Calculated properties

cubic InP(100)/orthorhombic Sb2S3(100) interface; r2SCAN+rVV10; d_min (film–substrate): 2.10 Å
Fe6Pt5Ni in Immm, No. 71; MACE-MPA-0 (machine-learned potential); ΔH_f: -0.20 eV atom⁻¹
Hf3O3N2 in Cmcm, No. 63; DFT-r2SCAN; cohesive energy including spin-orbit coupling: 7.48 eV atom⁻¹
Mg2ZrIn in P4/mmm, No. 123; r2SCAN+SOC; ΔH_f: -0.27 eV atom⁻¹
Zr6FeSb2 in P-62m; r2SCAN+SOC; Fe orbital moment for magnetization along [210]: 0.042 Bohr magnetons
Na2CoPdO4 in P2/m; r2SCAN+U; valence-band effective DOS at 300 K: 8e+19 per cm³; separation of the two highest valence bands in the VBM spin channel: 1.53 eV; magnitude of the VBM offset between spin channels: 1.18 eV
CsKLiBr3 in Cmcm, No. 63; r2SCAN+rVV10; hole mass along the a-axis: 1.7 mₑ; effective hole mass parallel to b: 5.0 mₑ; hole eff. mass (c direction): 39 mₑ
Ga2AlP2As in Cm, No. 8, +0.8% axial strain in the [100] direction; DFT-r2SCAN; static k value: 11.3
K2CuMnCl6 in I4/mmm; r2SCAN+U; atomic volume: 24.1 Å^3/atom
Y8BTe4Se3 in R-3m; r2SCAN+rVV10; DOS(E_F): 0.34 per eV per atom
Sc2CF2 in R-3m, No. 166, at T = 600 K; r2SCAN+rVV10; median mean free path of heat carriers: 16 nm; median phonon group velocity (heat-carrying modes): 4.5 km/s; median relaxation time τ of the heat carriers: 3.2 ps
Ba5Rh6O18 in Im-3, No. 204; DFT-r2SCAN; shear modulus G: 53 GPa; Young's modulus: 137 GPa
BaGaF5 in C2/c, No. 15; DFT-r2SCAN; atomic volume: 16.5 Å^3/atom [experiment: BaGaF5 (P212121): volume 14.02 Å³/atom (diffraction)]
TiRuRhGa in F-43m, No. 216; r2SCAN+SOC (remark: The undoped crystal's own electrons and holes change the coefficient by 10 μV/K or more up to 10²⁰ per cm³ at 300 K, up to 10²⁰ at 600 K and up to 10²⁰ at 900 K, and the second set's often at heavier doping and lower temperature too. Those values, of which some even have their sign reversed, hang on the overlap, and on giving electrons and holes the same relaxation time. HSE06 gives these bands a gap of 0.09 eV); Seebeck coefficient S of the undoped material at 300 K: -39 uV/K; Seebeck coefficient S of the undoped material at 600 K: -25 uV/K; Seebeck coefficient S of the undoped material at 900 K: -9 uV/K
Fe2AlGe(100) in P4/mmm, No. 123, terminated by FeGe over FeAl; DFT-r2SCAN; work function: 4.45 eV
AgAlO2 in Pna21; DFT-r2SCAN; elastic tensor component C11: 138 GPa; elastic tensor component C12: 93.9 GPa; elastic tensor component C13: 95.5 GPa; elastic tensor component C22: 187 GPa; elastic tensor component C23: 115 GPa; elastic tensor component C33: 190 GPa
Pb3CdCl8 in C222; r2SCAN+rVV10 shifted to the HSE06 gap; optical absorption edge at 1 μm⁻¹ (direct transitions only): 3.64 eV; calculated E_onset − E_g: 0.04 eV; optical absorption edge at 10 μm⁻¹ (direct transitions only): 3.93 eV; α_dir(589 nm): 0.00 per μm; ideal solar cell efficiency for a 0.5 μm thick absorber with direct absorption only: 0.8 %
Ba4MnPa3O12 in Im-3m; DFT-r2SCAN; mean Ba Bader volume: 25.0 Å^3; mean Mn Bader volume: 10.5 Å^3; mean Pa Bader volume: 15.4 Å^3; mean O Bader volume: 15.2 Å^3
NiO in R-3m, +0.75% uniaxial strain along [1-100]; RS-DDH (remark: doubtful: the step to a band edge, which was taken from another method's bands, may not hold here); calculated E_gap: 2.78 eV [experiment: unstrained NiO (R-3m): band gap 4.0 eV (powder, O K-edge x-ray emission and absorption)]
Nb2TiN3 in Immm, No. 71; DFT-r2SCAN; atomic volume: 10.3 Å^3/atom
Mo2N3 in P63/mcm, No. 193, nonmagnetic calculation; r2SCAN+rVV10; ΔH_f: -0.58 eV atom⁻¹
La2MgPt2 in P4/mbm; DFT-r2SCAN; interband part of Im ε(ω) at a photon energy of 0.5 eV: 72; interband part of Im ε(ω) at a photon energy of 0.75 eV: 47; interband part of Im ε(ω) at a photon energy of 1 eV: 26; interband part of Im ε(ω) at a photon energy of 1.25 eV: 20; interband part of Im ε(ω) at a photon energy of 1.5 eV: 23; interband part of Im ε(ω) at a photon energy of 2 eV: 11
C5H7Cl2N5O in Pnma; r2SCAN+rVV10; V_zz at the O nucleus: -15.0 ×10²¹ V/m²; EFG asymmetry (O): 0.23; magnitude of the O quadrupole coupling constant: 9.26 MHz; highest O NQR frequency: 2.75 MHz
Sr3Fe2MoO9 in P-3m1, No. 164; DFT-r2SCAN; mean Fe spin moment together with the spin it induces in its surroundings: 4.71 Bohr magnetons